Simulation summary

| Compound | Space group | Case | lab value | Functional | Remark | Result |
|---|---|---|---|---|---|---|
| alpha-Hf2O(PO4)2 | - | - | - | DFT-r2SCAN | - | rms displacement of Hf along the a axis at 298 K 0.062 Å; root mean square displacement (RMSD) of Hf along the crystallographic b axis at 298 K 0.061 Å; square root of the c-axis mean-square displacement (MSD) of Hf at 298 K 0.067 Å; rms displacement of P along the a axis at 298 K 0.069 Å; root mean square displacement (RMSD) of P along the crystallographic b axis at 298 K 0.061 Å; square root of the c-axis mean-square displacement (MSD) of P at 298 K 0.067 Å |
| Sr4As2N | I4/mmm | - | - | PET-OMat-S (machine-learned potential) | - | lowest optical phonon frequency at Γ (imaginary shown as negative) 59.32 1/cm |
| Sc10Ge3As3 | P-62m | - | - | DFT-r2SCAN | - | ΔEf -1.1 eV per atom |
| NiRhIrPd | P4mm | - | - | DFT-r2SCAN | - | Pd-site Vzz 2.10 ×10²¹ V/m²; palladium electric field gradient (EFG) asymmetry parameter 0.00; magnitude of the Pd quadrupole coupling constant 33.6 MHz; highest Pd NQR frequency 10.1 MHz |
| K2Ag2Cd2Se3S | P1 | - | - | DFT-r2SCAN | - | ρ 4.588 g/cm³; average nearest-neighbour interatomic distance 2.632 Å; lattice constant a 5.701 Å; unit-cell parameter b 7.049 Å; lattice parameter c 7.339 Å; average bond length from Se to its 3 closest atoms 2.633 Å |
| Ir5ZnIn2B2 | P4/mbm | point defect Va_Zn[0], zinc chemical potential at its upper limit | - | DFT-r2SCAN | - | formation energy before relaxation 1.82 eV |
| MAX-phase Ti2AlN | - | - | - | DFT-r2SCAN | - | ΔEf -1.3 eV per atom |
| Sr2FeNbO6 | Fm-3m | - | - | r²SCAN+U shifted to the HSE06 gap | - | optical absorption edge at 10 μm⁻¹ (direct transitions only) 4.33 eV; optical absorption coefficient for vertical transitions at a wavelength of 589 nm 0.00 per μm; ideal solar cell efficiency for a 0.5 μm thick absorber with direct absorption only 0.9 % |
| ZrO2 | P4_2/nmc | - | volume 11.16 Å³/atom (diffraction) | DFT-PBEsol | - | mean atomic volume 11 Å³ per atom |
| AlTaVO6 | P4_2nm | - | - | r²SCAN+U | - | Al 3p electron count per atom (filled states) 0.6; DOS-weighted average of E − E_VBM over occupied Al 3p states -4.94 eV; Ta 5d electron count per atom (filled states) 2.3; DOS-weighted average of E − E_VBM over occupied Ta 5d states -4.70 eV; V 3d electron count per atom (filled states) 2.9; DOS-weighted average of E − E_VBM over occupied V 3d states -3.11 eV |
| Mg7HgCd16S24 | Pm | - | - | r²SCANh | - | calculated electronic band gap 2.8 eV |
| Nb4Pt5Sn5 | I-4 | neutral Nb-on-Sn antisite (4-fold site), 28-atom cell, from the pure elements | - | DFT-PBEsol | - | formation energy E_f 3.2 eV |
| AgIn5Se8 | P-42m | - | - | r²SCAN+rVV10 | - | E_hull 6 meV atom⁻¹; E_coh 3.34 eV per atom; ρ 5.52 g/cm³ |
| HgCd2Te3 | Cmc2_1 | - | - | r²SCAN shifted to the HSE06 gap+SOC | - | na(589 nm) 3.22; RI at 589 nm (along b) 3.22; index of refraction for c-polarized light (589 nm) 3.31 |
| BaGa | R-3m | - | - | r²SCAN+rVV10 | - | N_5d(EF) of Ba in states/(eV·Ba atom) 0.32; N_4s(EF) of Ga in states/(eV·Ga atom) 0.005; N_4p(EF) of Ga in states/(eV·Ga atom) 0.18 |
| BaCa2MgSi2O8 | P-3 | point defect F_O, 2d (1/3, 2/3, z) with z = 0.01, growth limit where the defect's ΔHf is lowest | - | r²SCAN with HSE06 band edges | - | E_form (EF at midgap) 0.34 eV |
| Be2SnGeP4 | I-4 | - | - | DFT-r2SCAN | signs depend on the cell's orientation | linear electro-optic coefficient r63 -1.22 pm/V; linear electro-optic coefficient r41 -0.93 pm/V; linear electro-optic coefficient r51 0.22 pm/V; linear electro-optic coefficient r13 0.13 pm/V |
| Si3CSn2 | Imm2 | +1.5% biaxial (100) strain at constant perpendicular cell length | - | PET-OMAD-S (machine-learned potential) | - | lowest optical phonon frequency at Γ (imaginary shown as negative) 58.37 1/cm |
| BiSc2TeO8 | Cmmm | - | - | DFT-r2SCAN | - | Bi-site Vzz -41.4 ×10²¹ V/m²; bismuth electric field gradient (EFG) asymmetry parameter 0.92; magnitude of the Bi quadrupole coupling constant 422 MHz; highest Bi NQR frequency 65.3 MHz; Sc-site Vzz -2.76 ×10²¹ V/m²; scandium electric field gradient (EFG) asymmetry parameter 0.49 |
| Li2CaLuMgAlN4 | Pc | - | - | DFT-r2SCAN | - | shear modulus 109 GPa; Young's modulus 256 GPa |
| LiB13C2 | Imma | P on C's site, in the growth that favours it most | - | r²SCAN with HSE06 band edges | - | defect formation energy of the +1 charge state for EF at the valence band edge 2.35 eV; defect formation energy of the 0 charge state for EF at the valence band edge 3.81 eV; defect formation energy of the -1 charge state for EF at the valence band edge 5.50 eV |
| GdRu3B2 | P6/mmm | - | - | DFT-r2SCAN | - | electronic DOS at the Fermi energy 0.62 per eV per atom |
| C16H15N3O6 | P1 | - | - | r²SCAN+rVV10 | - | E_hull 278 meV atom⁻¹; E_coh 5.01 eV per atom; ρ 1.67 g/cm³ |
| Ba2HfSe2S2 | I4/mmm | - | - | r²SCAN+SOC | The undoped crystal's own electrons and holes change the coefficient by 10 μV/K or more up to 10¹⁹ per cm³ at 900 K, and the second set's often at heavier doping and lower temperature too. Those values hang on the gap, and on giving electrons and holes the same relaxation time. r2SCAN usually makes a gap too narrow. HSE06 gives these bands a gap of 1.27 eV | intrinsic thermopower at 600 K -443 uV/K; intrinsic thermopower at 900 K -350 uV/K |